Computed values

rMS-RPBEl run on rhombohedral Ag3 Ge1 Mg4 in R-3m finished: E_form = -0.23 eV/atom
r²SCAN+rVV10 run on tetragonal In1 Mg2 N4 Nb1 in I-42m finished: density = 4.75 g/cc, decomposition energy ΔEd (compound minus competing phases) = 72 meV/atom, E_coh = 4.96 eV/atom
HSE06 hybrid DFT run on orthorhombic Al1 Co1 Ru1 Ta1 in Pmmm finished: magnetization M = 0.26 μ_B/atom
r²SCAN+rVV10 run on rhombohedral Br1 Cu1 O2 Ra2 in R-3m finished: theoretical energy gap = 2.23 eV
PBE0 run on gamma-MgH2, +1.6% uniaxial strain along [010], other dimensions held finished: theoretical energy gap = 5.54 eV
r²SCAN+U run on CeB2O4F in Pbca finished: electron occupation of the 2p subshell per oxygen atom = 4.9, occupied O 2p band center relative to the valence band maximum = -5.55 eV, electron occupation of the 2p subshell per fluorine atom = 5.5, occupied F 2p band center relative to the valence band maximum = -5.30 eV
HSE06 hybrid DFT run on LiTlPaS3 in Cmcm finished: theoretical energy gap = 2.31 eV
r²SCAN+DMFT at 600 K with a fixed double counting run on monoclinic B10 Dy3 Fe2 in P2/m, double counting: fixed, bands: r2scan, kelvin: 600, wavelength: 5000 (remark: 4f levels left out) finished: band gap in the paramagnetic state (DMFT optics) = 0.0 eV, R(5000 nm) from DMFT = 84 %, DMFT-calculated linear absorption coefficient for 5000 nm light = 25.5 per μm, conductivity spectral weight from 0 to 0.5 eV in DMFT, normalised to its band-theory value = 96 %, flat-surface solar absorptivity calculated by DMFT = 52 %, DMFT-calculated visible light transmission (VLT) through a 10 nm metal layer = 29 %
r2SCAN meta-GGA run on Au in Fm-3m, W migration by the vacancy mechanism, fcc, on Au's site, paired with a vacancy of Au finished: three-dimensional migration energy = 1.47 eV, maximum E_saddle among steps that move the dopant = 1.47 eV, Qd = 1.82 eV, vacancy formation energy = 0.46 eV, impurity-vacancy binding energy (positive for attraction) = 0.11 eV
r2SCAN meta-GGA run on monoclinic Cd2 Na2 O6 Po1 in C2/m finished: EFG Vzz (Po) = 7.24 ×10²¹ V/m², η of the EFG at Po = 0.10
r²SCAN+rVV10 run on monoclinic Ge1 Rb2 Te3 in C2/m finished: EFG Vzz (Ge) = -6.49 ×10²¹ V/m², η of the EFG at Ge = 0.70, unsigned quadrupole coupling constant (QCC) of Ge = 30.8 MHz, highest-frequency Ge NQR line = 4.91 MHz
r2SCAN meta-GGA run on orthorhombic In7 Ni5 Sc1 in Imm2 finished: minimum Ni–In interatomic distance = 2.59 Å, minimum Sc–In interatomic distance = 2.94 Å
SevenNet-0+D3(BJ) (machine-learned potential) run on HgZn3Se2Te2 in P3m1, +1.5% uniaxial strain along [11-20] finished: volume per atom = 27.0 A^3/atom
r²SCAN+SOC run on ThMn12-type YCo12 finished: Y orbital moment for magnetization along the c axis = -0.010 Bohr magnetons
r2SCAN meta-GGA run on CuAlTeS in Cc (remark: signs depend on the cell's orientation) finished: piezoelectric coefficient d11 = -2.0 pC/N, piezoelectric coefficient d12 = -0.1 pC/N, piezoelectric coefficient d13 = 1.4 pC/N, piezoelectric coefficient d15 = -0.8 pC/N, piezoelectric coefficient d24 = 1.0 pC/N, piezoelectric coefficient d26 = -0.3 pC/N
r²SCAN+rVV10 run on P63/mmc Mo2GaC(10-10) on P42/mnm MgF2(110) (remark: this method failed a lab check: work of separation) finished: work of separation = 0.706 J/m^2
r2SCAN meta-GGA run on Th4AmO10 in I4/mmm finished: minimum Am–O interatomic distance = 2.38 Å, minimum Th–O interatomic distance = 2.41 Å
r²SCAN+U run on YTiO3 in Pca21 finished: density = 4.86 g/cc, decomposition energy ΔEd (compound minus competing phases) = 56 meV/atom
r²SCAN+SOC run on ZnIn2Se2S2 in P1, holes finished: maximum power factor per unit relaxation time (PF/τ) for Seebeck magnitudes ≥ 100 μV/K at 300 K = 7.5 ×10¹⁰ W/(m K² s)
SevenNet-l3i5 (machine-learned potential) run on tetragonal Ir3 Mo1 Ti4 in P4/mmm (remark: doubtful: the cell is unstable against strain in DFT) finished: elastic stiffness coefficient c11 = 228.8 GPa, elastic stiffness coefficient c12 = 231.5 GPa, elastic stiffness coefficient c13 = 212.0 GPa, elastic stiffness coefficient c33 = 260.6 GPa, elastic stiffness coefficient c44 = 74.80 GPa
r²SCAN+rVV10 run on monoclinic Cu6Sn5(100)/rhombohedral ScBO3(10-14) interface (remark: this method failed a lab check: work of separation) finished: work of separation = 0.65 J/m^2
r2SCAN meta-GGA run on Sr2WO5 in Pnma finished: E_form = -2.96 eV/atom
HSE06 hybrid DFT run on β-GeS2 in P21/c finished: lattice parameter a = 6.816 Å, cell length b = 16.416 Å, c-axis lattice parameter = 13.051 Å, lattice parameter β = 92.35 degrees [experimental value: a = 6.695, b = 16.037, c = 11.423 Å (monoclinic layered, single crystal, 300 K, single-crystal X-ray diffraction, on the paper's own axes)]
r2SCAN meta-GGA run on Y2Mg3Pd2 in C2/m finished: spectral width of the indefinite-permittivity range = 0.00 eV, mean interband ε″ (800–2500 nm) = 42